DFT results

## AlInHgSe₄ (space group I-4)
r2SCAN+rVV10 results
hole mass (in the ab plane): 0.76 m_e
hole mass (along c): 0.82 m_e

## SnNiAuAg (space group P3m1), at 2.5 GPa
DFT (r2SCAN) results
change in volume: -2.727 %

## UMgSr₂O₆ (space group P2₁/c), oxygen vacancy, site 4e at 0.18 0.21 0.46
r2SCAN with HSE06 band edges results
remark: further charges may be stable
emission width at 300 K (hole capture at charge +1): 0.62 eV

## Pd(111)–1L-ZrSe₂ interface
r2SCAN+rVV10 with HSE06 band edges results
remark: this method failed a lab check: a barrier's change between two contacts, against spectra
electron barrier: 0.436 eV
hole barrier: 0.606 eV

## cubic YN(100)/cubic RuGe(100) stack
r2SCAN+rVV10 results
work of separation: 2.20 J/m²
shortest distance across: 2.13 Å
interface dipole: -1.64 eV

## ordered Ca₃SbAs₀.₅P₀.₅ (space group P2₁/c)
hybrid DFT (HSE06) results
calculated band gap: 1.7 eV

## CoRu₆ (space group R-3m), at 1.5 GPa
DFT (PBEsol) results
density of states within about 0.2 eV of the Fermi level: 1.423 states/eV per atom
spin polarisation near the Fermi level: 8.50 %
largest spin moment on one atom: 0.691 μB

## Ag₃Na₂RbSb₂ (space group R-3m)
r2SCAN+rVV10 results
energy above hull: 0.0 meV/atom
cohesive energy: 2.63 eV/atom
density: 5.32 g/cm³
formation energy with spin-orbit coupling: -0.357 eV/atom

## Co₃Na₂Cl₈ (space group R-3m)
r2SCAN+U results
hole mass (in the ab plane): 2.1 m_e

## PdV2O6 (space group C2/c)
DFT (r2SCAN) results
elastic constant (C44): 20.4 GPa
elastic constant (C55): 4.5 GPa
elastic constant (C66): 50.0 GPa
elastic constant (C15): -14.0 GPa
elastic constant (C25): -2.7 GPa
elastic constant (C35): -9.3 GPa

## Al₂BiYO₆ (space group Pmn2₁)
DFT (r2SCAN) results
volume: 11 Å³/atom

## In₄Pd₂Tm₅ (space group Pbam)
DFT (r2SCAN) results
elastic constant (C44): 44.5 GPa
elastic constant (C55): 54.1 GPa
elastic constant (C66): 44.0 GPa

## AlInZn₃O₆ (space group R3m), at 600 K
DFT (r2SCAN) results
lattice thermal conductivity within one 100 nm grain (a): 8.8 W/(m K)
lattice thermal conductivity within one 100 nm grain (b): 8.8 W/(m K)
lattice thermal conductivity within one 100 nm grain (c): 3.4 W/(m K)

## potassium tetrafluoropalladate(II) (space group C2/m)
DFT (r2SCAN) results
remark: without LO-TO splitting
highest zone-center phonon frequency: 511 cm-1

## Mn₂NbB₄ (space group Immm)
DFT (r2SCAN) results
log moment slope with log volume: 1.34
hydrostatic bulk modulus: 253 GPa

## AlZnIrCo (space group F-43m)
DFT (r2SCAN) results
interband ε2 (3 eV): 10
interband ε2 (5 eV): 6.4

## MgHf2Zn2 (space group P4/mbm)
DFT (r2SCAN) results
states at Fermi level with spin-orbit coupling: 0.69 per eV per atom
cohesive energy with spin-orbit coupling: 3.48 eV/atom

## europium hexaboride (space group Pm-3m)
vdW-DF-cx results
isotropic shear modulus: 105 GPa
isotropic Young's modulus: 256 GPa
isotropic Poisson's ratio: 0.225
elastic constant C11: 442 GPa
elastic constant C12: 12.4 GPa
elastic constant C13: 12.4 GPa
expt.: C11 = 415 GPa (single crystal, 200 K, ultrasonic), C12 = 42 GPa (single crystal, 200 K, ultrasonic)

## Al₇Ni₅ (space group Amm2)
MACE-MPA-0 (machine-learned potential) results
formation energy: -0.4 eV/atom

## GaCl₂I (space group P-1)
rVV10 results
lowest optical phonon at the zone centre (negative if imaginary): 35.65 cm⁻¹

## cubic BaZrO3 (space group Pm-3m), Nb on Zr's site
r2SCAN with HSE06 band edges results
remark: further charges may be stable
unpaired electrons (charge +1): 0.00
unpaired electrons (charge 0): 1

## Ni₂MgSc₂ (space group Immm)
DFT (r2SCAN) results
colour CIELAB (L*): 77
colour CIELAB (a*): 3
colour CIELAB (b*): 3
colour CIELAB (C*): 4

## Sc₂CaSe₄ (space group P2/m)
r2SCAN+rVV10 results
elastic constant (C44): 32.4 GPa
elastic constant (C55): 37.8 GPa
elastic constant (C66): 39.7 GPa
elastic constant (C15): -14.7 GPa
elastic constant (C25): 9.0 GPa
elastic constant (C35): -2.5 GPa

## MnP-type molybdenum monoarsenide
DFT (r2SCAN) results
wavelength (dip in reflectance): 540 nm
reflectance (dip in reflectance): 44 %

## Mg₄ScCa (space group F-43m)
DFT (r2SCAN) results
elastic constant (C11): 63.2 GPa
elastic constant (C12): 27.5 GPa
elastic constant (C44): 32.6 GPa

## Co₂HfSc (space group Fm-3m)
DFT (r2SCAN) results
interband ε2 (3 eV): 19
interband ε2 (5 eV): 13

## FeB-type hafnium monoboride, dilute Ge impurity
DFT (r2SCAN) results
heat of solution of Ge: -0.57 eV
heat of solution of Ge at saturation: 1.58 eV
change of volume by one atom of Ge: 10.1 Å³

## Al₃Cu₂MnTi₃ (space group P-62m)
DFT (r2SCAN) results
electrons per atom (filled shells, Ti 3d): 3.0
band centre from the Fermi level (filled shells, Ti 3d): -1.67 eV
electrons per atom (filled shells, Mn 3d): 6.0
band centre from the Fermi level (filled shells, Mn 3d): -1.65 eV
electrons per atom (filled shells, Cu 3d): 9.7
band centre from the Fermi level (filled shells, Cu 3d): -3.45 eV

## CaYON (space group P4/mmm)
DFT (r2SCAN) results
hole mass (in the ab plane): 0.30 m_e
hole mass (along c): 3.4 m_e

## Sn₄Li₅Na₂ (space group R-3m)
DFT (r2SCAN) results
volume: 23 Å³/atom
expt.: volume = 21.01 Å³/atom (diffraction)

## Zn₂YbP₂ (space group P-3m1)
DFT (PBEsol) results
remark: doubtful
lattice constant c: 6.498 Å
expt.: a = 4.035, c = 6.744 Å (diffraction)

## Nb₂BSb (space group P6₃/mmc), on the lattice of Nb2BAs
r2SCAN+SOC results
density of states within about 0.2 eV of the Fermi level: 0.300 states/eV per atom